Computed values

Hf3Cu4Si2 (P-62m, no. 189) was studied in PBEsol + SOC, where its resistivity ρa at T = 300 K equals 60 μΩ cm and its resistivity ρc at T = 300 K equals 59 μΩ cm.
MAX-phase Ta2GaC was studied in PBEsol + SOC, where its resistivity ρa at T = 300 K equals 15 μΩ cm and its resistivity ρc at T = 300 K equals 58 μΩ cm.
GdCuAs2 (P4/nmm, no. 129) was studied in DFT-PBEsol, where its resistivity ρa at T = 300 K equals 16 μΩ cm and its resistivity ρc at T = 300 K equals 370 μΩ cm.
BaMg2Si2 (I4/mmm) was studied in DFT (r2SCAN), where its resistivity ρa at T = 300 K equals 59 μΩ cm and its resistivity ρc at T = 300 K equals 81 μΩ cm.
CdI2-type PdTe2 was studied in PBEsol + SOC, where its resistivity ρa at T = 300 K equals 20 μΩ cm and its resistivity ρc at T = 300 K equals 24 μΩ cm. Experimentally, it has a resistivity of 36.8 μΩ cm (CdI2-type trigonal, single crystal, in the basal plane, 300 K, four-probe resistivity) and a resistivity of 23 μΩ cm (single crystal, 295 K, electrical transport).
Y3Ru2Ge3 (Cmcm) was studied in DFT (r2SCAN), where its resistivity ρa at T = 300 K equals 48 μΩ cm, its 300 K resistivity in the b direction equals 120 μΩ cm and its resistivity ρc at T = 300 K equals 110 μΩ cm.
ErZnGa (P6_3mc, no. 186) was studied in DFT (r2SCAN), where its resistivity ρa at T = 300 K equals 13 μΩ cm and its resistivity ρc at T = 300 K equals 50 μΩ cm.